DFT results

At the DFT-PBE level, cubic barium fluoride (uniaxial strain ∥ [110]: -1.5%) (remark: doubtful) shows a hole effective mass (harmonic mean over directions) of 3.810 m0.

At the r²SCAN+U level, Cr₅O₈ [P1̄] shows a crystallographic density Dx of 5.06 g cm⁻³ and a DOS at the Fermi level of 0.062 per eV per atom.

At the r²SCAN+rVV10 level, MnNiGeSb [P3m1] shows a ΔHf of -0.21 eV/atom.

According to DFT-PBEsol, Au2S [Pn-3m] (+2% biaxial strain in the (001) plane) has a lowest q = 0 optical phonon frequency ν_opt (minus sign if imaginary) of 16.72 1/cm.

According to PET-OMat-S (machine-learned potential), Al₄AsP₃ [P4̄3m] (remark: doubtful) has an orientation-averaged phonon thermal conductivity at 300 K of 47.76 W m⁻¹ K⁻¹ and a κl,avg (300 K, no isotope scattering) of 47.76 W m⁻¹ K⁻¹.

At the DFT (r2SCAN) level, NaAuF₄ (sodium tetrafluoroaurate) [P4/mcc] shows a crystallographic density Dx of 5.69 g cm⁻³, an energy above the lowest-energy combination of other phases of 67 meV atom⁻¹ and a cohesive energy (E_coh) of 3.18 eV/atom. When NaAuF4 (KBrF4 type, I4/mcm) is measured, the density is 5.88 g/cm³ (powder, X-ray density).

According to DFT-PBEsol, breithauptite (nickel antimonide) (uniaxial strain ∥ [0001]: +3%) has an in-plane ρλ product of 9.310 10⁻¹⁶ Ω m², a ρ0λ along c of 10.07 10⁻¹⁶ Ω m², a strain energy of 6.339 meV atom⁻¹ and a uniaxial stress (tension positive) of 4.173 GPa.

At the hybrid DFT (HSE06) level, Cs₂TlF₅ [Cmcm] shows a computed minimum direct energy gap of 5.11 eV.

According to r²SCAN+rVV10, LaScN2 [R-3m] has a wavenumber of the softest optical phonon of 56 1/cm and a highest phonon frequency at Γ with the non-analytical term correction of 558 1/cm.

According to DFT-PBE, RhIrSi [Pnma] has a volume per atom of 13.6 Å³/atom.

At the PET-OMat-S (machine-learned potential) level, TiTaRu2 [P4/mmm] shows a bulk modulus B of 225 GPa.

At the r²SCAN+rVV10 level, Ag₃I₂Cl [Cmcm] shows a crystallographic density Dx of 6.54 g cm⁻³, an energy above the lowest-energy combination of other phases of 21 meV atom⁻¹ and a cohesive energy (E_coh) of 2.67 eV/atom.

According to DFT-PBEsol, LaMnH₉ [P6̄m2] has a frequency of the softest optical mode at the Brillouin-zone center of 164 1/cm, a highest Γ-point phonon frequency without LO–TO splitting of 1821 1/cm and a H vibrational wavenumber (in phase with its own images) of 1176 1/cm.

At the r²SCAN+rVV10 level, Ta₅WTe₂ [P4mm] shows a volume per atom of 20.3 Å³/atom.

According to hybrid DFT (HSE06), Li4Se3S [Pmn21] has a computed Eg of 2.35 eV.

According to r²SCAN with spin-orbit coupling, Tl2PtI6 [Fm-3m] has a r2SCAN spin splitting at the conduction band minimum of 0.000 meV, a r2SCAN spin splitting at the valence band maximum of 0.000 meV, a r²SCAN linear spin-splitting constant α_CBM of 0.00 eV Å and a linear spin-splitting coefficient at the valence band maximum (r2SCAN) of 0.00 eV Å.

According to DFT (r2SCAN), cubic copper ferrite (remark: the magnetic order is undecided) has a largest atom-resolved magnetic moment of 3.83 μ_B, a magnetisation μ0M of 0.16 T, an unsigned degree of spin polarisation at EF of 85 % and an energy change from FM to the most stable non-FM ordering of -31 meV per magnetic atom. When it is measured, the saturation magnetisation is 0.17 T (spinel, 293 K).

At the PBEsol, from the optical spectrum level, Ca2N [P-3m1] (wavelength: 633, thickness: 200) shows an ωp,intra of 2.74 eV. In the lab, Ca2N (R-3m) shows a plasma energy of 2.78 eV (Drude-Lorentz fit to reflectivity).

According to an optimally tuned hybrid with spin-orbit coupling, ZnTiN₂ (zinc titanium nitride) [P3m1] has a computed Eg of 1.80 eV.

At the DFT-PBEsol level, Mg₂RhPd [Fm3̄m] shows a smallest principal value of the phonon-limited resistivity tensor at 300 K of 3.85 μΩ-cm, an electrical resistivity anisotropy ratio (max/min) of 1.00, a phonon-limited electrical resistivity at 77 K from the Ziman formula of 0.63 μΩ-cm, a phonon-limited TCR at 300 K of 0.36 % per K, a Drude transport lifetime τtr at T = 300 K of 41.1 fs and a plasma frequency (PBEsol) of 5.57 eV.

At the DFT (r2SCAN) level, LuMgBC₂ [C2/m] shows a G-modulus of 61 GPa and an E of 156 GPa.

At the r²SCAN+rVV10 level, Ag₂Te₃S [P3̄m1] shows a crystallographic density Dx of 7.19 g cm⁻³, an energy above the lowest-energy combination of other phases of 54 meV atom⁻¹, a cohesive energy (E_coh) of 2.82 eV/atom and a DOS at the Fermi level of 0.21 per eV per atom.

According to vdW-DF-C09, A15 Zr₃Au has a mean density of states in a window of roughly ±0.2 eV centred on EF of 1.101 states/eV per atom.

According to hybrid DFT (HSE06), Al₄SbP₃ [P4̄3m] has a computed Eg of 1.18 eV.